crystal; symmetry; system; functional; theoretical band gap [eV]; lab value
GeO6SrTe; #149; -; HSE06; 5.13; -
CuZn3Ga; Cmcm; (100) surface, 6.4 Å film; HSE06; 0.00; -
SrEu2AsCl3; P4/mmm; -; HSE06; 1.05; -
AlO4V; #227; -; DD-RSH-CAM; 6.16; -
SrEuSi2N4; I-4; -; HSE06; 3.14; -
Ba4Pd3Si; Pmm2; -; r2SCAN; 0.00; -
BrOTi; #59; cell and atomic positions from r²SCAN+U+rVV10; LC-ωPBE; 8.16; band gap 2.0 eV (single crystal, transmittance edge)
CeIn4NaS8; #160; -; HSE06; 0.72; -
O5Sc2Sr3Te; #123; -; HSE06; 3.16; -
ordered CuAlSeTe0.5S0.5; #1; -; HSE06; 2.18; -
CrLiO14P4V; #1; -; HSE06; 2.59; -
ClF2Li; #166; -; HSE06; 3.39; -
Cd2KSb3Sr2; #62; -; r²SCAN+rVV10; 0.45; -
HfTe4; #72; -; rev-vdW-DF2; 0.00; -
Tl3MnPa2S6; C2/m; -; r²SCAN+rVV10; 0.17; -
HgTe3Zn2; #44; -; HSE06; 1.28; -